Computed values

compound, space group, method, remark, result, observed
InPF6, R-3m, r2SCAN, -, energy above the convex hull 34 meV/atom; cohesive energy E_c 4.01 eV atom⁻¹; calculated density 3.59 g/cm³, -
Ag2HgGeSe2S2, "Fmm2, #42", r²SCAN+rVV10, -, energy above the convex hull 28 meV/atom; cohesive energy E_c 3.08 eV atom⁻¹; calculated density 6.05 g/cm³; SOC-corrected formation energy -0.244 eV atom⁻¹, -
K4VCl6, "P4/mnc, #128", r²SCAN+U+rVV10, -, energy above the convex hull 26 meV/atom; calculated density 2.36 g/cm³, -
Li4MnSi2S7, "Cc, #9", r2SCAN, -, energy above the convex hull 0.0 meV/atom; cohesive energy E_c 4.03 eV atom⁻¹; calculated density 2.17 g/cm³, -
PaGeO4F, "C2/m, #12", r2SCAN, -, energy above the convex hull 31 meV/atom; cohesive energy E_c 6.21 eV atom⁻¹; calculated density 6.09 g/cm³; SOC-corrected formation energy -3.007 eV atom⁻¹, -
K3ErY2Se6, C2/m, r²SCAN+rVV10, 4f levels left out, energy above the convex hull 0.0 meV/atom; calculated density 4.57 g/cm³, -
SmRhH6, "R-3m, #166", r2SCAN, 4f levels left out, energy above the convex hull 0.0 meV/atom; calculated density 6.29 g/cm³, -
Na3Li3V2F12, R-3c, r²SCAN+U, -, energy above the convex hull 0.0 meV/atom; calculated density 2.98 g/cm³, "Na3Li3V2F12 (garnet, Ia-3d): density = 2.93 g/cm³ (powder, experimental density, not X-ray)"
CaLaGaO4, "Pnma, #62", r2SCAN, -, energy above the convex hull 0.0 meV/atom; cohesive energy E_c 5.94 eV atom⁻¹; calculated density 4.80 g/cm³, -
ZnMnTe2, "R3m, #160", r²SCAN+rVV10, -, energy above the convex hull 26 meV/atom; cohesive energy E_c 3.06 eV atom⁻¹; calculated density 5.29 g/cm³; SOC-corrected formation energy -0.516 eV atom⁻¹, -
Ce5V2O12, P1, r²SCAN+U, "One structure of this formula that might lie lower, Ce5V2O12 (from Alexandria, space group C2/m, with 19 atoms in its primitive cell), went uncalculated, so the energy above the hull may be too low", energy above the convex hull 19 meV/atom, -
niobium pentafluoride, "Pnma, #62", r²SCAN+rVV10, -, energy above the convex hull 14 meV/atom; cohesive energy E_c 5.21 eV atom⁻¹; calculated density 3.44 g/cm³, "NbF5 (monoclinic, C2/m): density = 3.54 g/cm³ (calculated from X-ray cell)"
Rb3Ni2PaO6, "C2/m, #12", r²SCAN+U, -, energy above the convex hull 130 meV/atom; calculated density 6.52 g/cm³; SOC-corrected formation energy -2.090 eV atom⁻¹, -
Ba2SbBr, "C2/c, #15", r²SCAN+rVV10, -, energy above the convex hull 24 meV/atom; cohesive energy E_c 3.98 eV atom⁻¹; calculated density 4.75 g/cm³; SOC-corrected formation energy -1.798 eV atom⁻¹, -
Rb2CaPu3O12, C2, r2SCAN, -, energy above the convex hull 56 meV/atom; cohesive energy E_c 5.18 eV atom⁻¹; calculated density 5.72 g/cm³; SOC-corrected formation energy -2.637 eV atom⁻¹, -
BaAg2GeSeS3, "P1, #1", r²SCAN+rVV10, -, energy above the convex hull 2 meV/atom; cohesive energy E_c 3.98 eV atom⁻¹; calculated density 5.18 g/cm³, -